r²SCAN run on CsCl-type GdAl (Pm-3m) finished: bulk modulus = 62 GPa
HSE run on In2AlNAs2 (P3m1) finished: bulk modulus = 78 GPa
GGA-PBEsol run on PbGe7 (I-42m) finished: bulk modulus = 59 GPa
r²SCAN run on TaCoAu (I4mm) finished: bulk modulus = 213 GPa
r²SCAN run on K2Hg2(SO3)Cl4 (P21/m) finished: bulk modulus = 22 GPa
r²SCAN run on pyrochlore Sc2Si2O7 (Fd-3m) finished: bulk modulus = 268 GPa
r²SCAN run on CaMn4Al8 (I4/mmm) finished: bulk modulus = 82 GPa
r²SCAN run on Nb2AlC MAX phase finished: bulk modulus = 185 GPa [experiment: bulk modulus 209 GPa (diamond-anvil cell X-ray diffraction)]
r2SCAN+rVV10 run on ScPS4 (P21/c) finished: bulk modulus = 26 GPa
r²SCAN run on Hf2Al3Si2 (C2/m) finished: bulk modulus = 131 GPa
GGA-PBEsol run on NiTe2 (nickel ditelluride) (Pa-3) finished: bulk modulus = 94 GPa [experiment: NiTe2 (P-3m1): bulk modulus 53.3 GPa (synchrotron powder XRD at room temperature)]
GGA-PBEsol run on Ta5WN6 (P-6) finished: bulk modulus = 332 GPa
r²SCAN run on Sc8Ni2Ru (C2/m) finished: bulk modulus = 83 GPa
MACE-MPA-0 (machine-learned potential) run on Y3Co3In (Cmcm) finished: bulk modulus = 79 GPa
GAM run on MgTa2B6 (P6/mmm) finished: bulk modulus = 302 GPa
r²SCAN run on MnFe3 (I4/mmm) finished: bulk modulus = 145 GPa
r2SCAN+rVV10 run on Pt3Sn2OsTe6 (P-3m1) finished: bulk modulus = 59 GPa
r²SCAN run on Zr2TiAu (Ama2) finished: bulk modulus = 126 GPa
r²SCAN run on Dy2MoO6 (C2/c) finished: bulk modulus = 131 GPa
GFN1-xTB (tight binding) run on InAl2PAs2 (I-4m2) finished: bulk modulus = 65 GPa
r²SCAN run on La2NiSn6 (Amm2) finished: bulk modulus = 65 GPa
r²SCAN run on Na3FeS3 (P21/c) finished: bulk modulus = 29 GPa
r²SCAN run on Hf2Nb3Si4 (P21/c) finished: bulk modulus = 184 GPa
r2SCAN+rVV10 run on Sc2(SeO3)2(SeO4) (P21/c) finished: bulk modulus = 51 GPa
r²SCAN run on Pt2In3 (P-3m1) finished: bulk modulus = 128 GPa
r²SCAN run on Ag4AuGa3 (I4/mmm) finished: bulk modulus = 94 GPa
r²SCAN run on Y3Rh4Ga2 (C2/m) finished: bulk modulus = 115 GPa
r²SCAN run on WRh3Zn2 (P4/mmm) finished: bulk modulus = 227 GPa
GGA-PBEsol run on CsCaBi (P4/nmm), at 3 GPa finished: bulk modulus = 30 GPa
r²SCAN run on SrNiZnGe2 (I-4m2) finished: bulk modulus = 79 GPa
r²SCAN run on Ag2CuSbS4 (I-42m) finished: bulk modulus = 61 GPa
r²SCAN run on MoMn3B4 (Pm) finished: bulk modulus = 242 GPa